r2SCAN+rVV10 run on PtS₂ monolayer on a RhTe₂ electrode finished: unrelaxed work of separation = 0.341 J/m², spacing = 3.103 Å, work function of the contact = 5.208 eV, change of vacuum level on adding the sheet = -0.032 eV
PBEsol run on HfNbCN (I41md) finished: formation energy = -1.2 eV/atom
r2SCAN+rVV10 run on melt-quenched amorphous silicon aluminum boron oxide (Al/(Si+Al+B) = 0.38, B/(Si+Al+B) = 0.05) (remark: a learned potential made the glass) finished: electronic dielectric constant = 2.30, static dielectric constant = 4.79
r2SCAN run on Gd5Y3O12 (I212121), at 300 K finished: lattice thermal conductivity within one 100 nm grain (a) = 4.5 W/(m K), lattice thermal conductivity within one 100 nm grain (b) = 4.6 W/(m K), lattice thermal conductivity within one 100 nm grain (c) = 4.3 W/(m K)
r2SCAN+rVV10 run on C₇H₇ClCuNO₂ (P2₁/c, #14) finished: electron mass (normal to the bc plane) = 8.1 m_e, electron mass (along b) = 8.2 m_e, electron mass (along c) = 15 m_e
r2SCAN+rVV10 run on Zn₃CdSe₄ (Amm2, #38), (100)-oriented surface, terminated by CdZnSe₂ over Zn₂Se₂, from the bulk band edges finished: surface ionization energy = 5.8 eV
r2SCAN+rVV10 run on melt-quenched amorphous silicon boron magnesium oxide (B/(Si+B+Mg) = 0.39, Mg/(Si+B+Mg) = 0.11) (remark: a learned potential made the glass) finished: density = 2.128 g/cm³, Young's modulus = 47.6 GPa, mean coordination of the cations = 3.67, mean bond length = 1.593 Å, formation energy = -2.79 eV/atom
r2SCAN run on AgFeSc₂C (P4/mmm, #123) finished: net magnetic moment = 0.0 μB/atom
r2SCAN run on HfFe5P3 (P21/m) finished: net spin moment (with spin-orbit coupling) = 4.91 μB per formula unit
r2SCAN+rVV10 run on SrBa₈Sb₆ (R3̄, #148) finished: volume = 43 Å³/atom
r2SCAN+rVV10 run on antifluorite rubidium sulfide, at a temperature of 300 K finished: lattice thermal conductivity = 3.3 W/(m K), isotopically pure lattice thermal conductivity = 3.3 W/(m K), lattice thermal conductivity in 100 nm grains = 2.3 W/(m K), lattice thermal diffusivity = 3.1 mm²/s, isochoric heat capacity = 1.06 MJ/(m³ K), heat capacity weighted anharmonic linewidth percent of frequency = 3.2
PET-OMAD-S (machine-learned potential) run on CaCdNb4O12 (C2/m), -0.5% uniaxial strain along [010] finished: energy relative to the unstrained cell = 0.181 meV/atom, uniaxial stress, positive in tension = -0.868 GPa
r2SCAN+rVV10 run on film of SrHCl(001) on MoSe₂(0001), coincidence cell 2 finished: work of separation = 0.237 J/m², shortest distance across = 3.49 Å, interface dipole = -0.0715 eV
r2SCAN run on Cu2CdGeSeS3 (Cm) finished: volume = 21 Å³/atom
r2SCAN run on SnRh₆Sc₅ (Immm, #71) finished: mean Bader charge (Sc) = 1.58 e, mean Bader charge (Rh) = -1.37 e, mean Bader charge (Sn) = 0.31 e
r2SCAN+rVV10 run on Ru₂BaSb₂ (I4/mmm, #139) finished: quadrupole coupling size (Ru) = 9.00 MHz, highest NQR line (Ru) = 2.70 MHz, field gradient Vzz (Sb) = 10.3 ×10²¹ V/m², field gradient's asymmetry (Sb) = 0.00, quadrupole coupling size (Sb) = 136 MHz, highest NQR line (Sb) = 40.7 MHz
r2SCAN+rVV10 run on Fr2IBr (R-3m) finished: energy above hull = 58 meV/atom, density = 4.96 g/cm³, formation energy with spin-orbit coupling = -1.805 eV/atom
r2SCAN+U run on KCr3(SO4)2(OH)6 (R-3m) finished: highest phonon frequency = 3655 cm-1, highest longitudinal phonon frequency at gamma = 3655 cm-1, mean phonon frequency = 751 cm-1, Debye temperature of the mean phonon frequency = 1442 K, widest phonon gap = 2357 cm-1, zero point energy = 139.7 meV/atom
r2SCAN+rVV10 run on KSe₂I₄ (P1, #1) finished: volume = 40 Å³/atom
r2SCAN run on LaNa₃O₃ (Pm3̄m, #221) finished: net magnetic moment = 0.0 μB/atom
r2SCAN+rVV10 run on NpNiTlSe₃ (P2₁/m, #11) finished: states at the Fermi level = 0.30 per eV per atom
vdW-DF-C09 run on Al₄GaP₅ (I4̄m2, #119) (remark: doubtful: it includes the strain energy of another functional's geometry) finished: formation energy = -0.6 eV/atom
r2SCAN run on BaMo2O4(PO4)2 (P21/c), at 600 K finished: lattice thermal conductivity = 1.4 W/(m K), isotopically pure lattice thermal conductivity = 1.4 W/(m K), lattice thermal conductivity in 100 nm grains = 1.3 W/(m K), lattice thermal diffusivity = 0.51 mm²/s, isochoric heat capacity = 2.68 MJ/(m³ K), heat capacity weighted anharmonic linewidth percent of frequency = 4.2
r2SCAN+U shifted to the HSE06 gap run on WK₃F₈ (Cmc2₁, #36) finished: computed onset above band gap = 1.61 eV, onset of direct absorption at 10 per μm = 6.22 eV, direct absorption at 589 nm = 0.32 per μm, efficiency of an ideal solar cell 0.5 μm thick by direct absorption = 0.7 %
HSEsol run on Zn₈Cu₁₆Si₇PoTe₃₂ (P4̄2m, #111) finished: energy above competing phases = 13 meV/atom
r2SCAN+rVV10 run on CuSr₈N₂ (C2/m, #12) finished: energy above hull = 145 meV/atom, cohesive energy = 2.92 eV/atom, density = 2.82 g/cm³
r2SCAN run on AlNi₃Y₄ (Pmm2, #25) finished: shear modulus = 23.7 GPa, Young's modulus = 64.2 GPa, Poisson ratio = 0.35, density = 5.46 g/cm³, hydrostatic bulk modulus = 73.0 GPa, universal anisotropy index = 0.67
PBEsol run on SnCaC₄N₄S₄ (C2, #5), using the CaPbC₄N₄S₄ cell parameters finished: lowest optical phonon at the zone centre (negative if imaginary) = 42.53 cm⁻¹
r2SCAN+rVV10 run on NbLiRb₂S₄ (P1̄, #2) finished: mean electron effective mass = 2.70 m_e
r2SCAN with HSE06 band edges run on crystalline Zr on amorphous HfSiO4 with 7 O/nm² between them (remark: a learned potential made the glass; doubtful) finished: hole barrier = 4.81 eV
PET-OMAD-S (machine-learned potential) run on silica (SiO₂) (P2₁/c, #14) finished: volume = 13 Å³/atom; vs observed: SiO2 (P3121): volume 12.62 Å³/atom (diffraction)
r2SCAN run on lanthanum magnesium titanate (La₂MgTiO₆) (R3̄, #148) finished: net magnetic moment = 0.0 μB/atom